DFT results

| compound | space group | system | theory | result | observed |
|---|---|---|---|---|---|
| Ni$_{5}$Ga$_{4}$ | P$\bar{3}$1m | - | r2SCAN | mass density 8.98 g/cc; E$_{compound}$ − E$_{competing}$ phases 45 meV/atom; cohesive energy 4.19 eV/atom; density of states at the Fermi level 0.53 per eV per atom | - |
| CeZr$_{4}$N$_{5}$ | R$\bar{3}$m | - | PBE | total magnetic moment per atom 0.00 Bohr magnetons per atom | - |
| WBO4 | I41/amd | - | HSE06 | theoretical E$_{gap}$ 1.89 eV | - |
| cuprite (cuprous oxide) | - | at 8 GPa | SevenNet-l3i5 (machine-learned potential) | volume 12.2 Å^3/atom | Cu2O (Pn-3m) at ambient pressure: volume 12.97 Å³/atom (diffraction) |
| ordered Zr$_{0.5}$Ti$_{0.5}$C | P4/nmm | 2 + 2 superlattice | PBEsol | volume 11.4 Å^3/atom | - |
| ordered Ga$_{0.75}$Al$_{0.25}$As | P$\bar{4}$m2 | - | PBEsol | a-axis lattice constant 4.012 Å; lattice constant c 11.30 Å; mass density 4.890 g/cc; avg. NN distance r$_{NN}$ 2.453 Å | - |
| zinc-blende AlP | F-43m | - | HSE06@PBE | theoretical direct band gap 4.165 eV | smallest direct gap 3.6 eV (298 K) |
| TiAgAl | I4mm | - | MACE-MPA-0 (machine-learned potential) | formation energy -0.20 eV/atom | - |
| P2S2F3 | Cm | - | HSE06 | theoretical E$_{gap}$ 4.07 eV | - |
| B2 PdCu | Pm$\bar{3}$m | - | r2SCAN | formation energy -0.12 eV/atom | formation enthalpy -25.3 kJ/mol, or -0.131 eV/atom |
| LiSrHTe | P3m1 | - | PBE | total magnetic moment per atom 0.00 Bohr magnetons per atom | - |
| Co$_{2}$O$_{3}$ (cobalt(III) oxide) | C2/m | - | r2SCAN+U | largest site-resolved magnetic moment 2.68 Bohr magnetons; volume magnetization μ$_{0M}$ 0.00 T; energy gain of the FM state over the most stable alternative spin configuration -82 meV per magnetic atom | - |
| Mg$_{4}$Hg$_{2}$CdF$_{12}$ | P$\bar{3}$1m | - | r2SCAN | formation energy -3.06 eV/atom | - |
| Mg(SO3F)2·2H2O | P-1 | - | HSE06+D3 | volume 11.1 Å^3/atom | - |
| 3R-MoTe2 | R3m | - | vdW-DF3-opt2 | total magnetic moment per atom 0.00 Bohr magnetons per atom | - |
| Mg3As2Cl12 | Cm | - | HSE06 | theoretical smallest valence-to-conduction band separation at the same k-point 5.14 eV | - |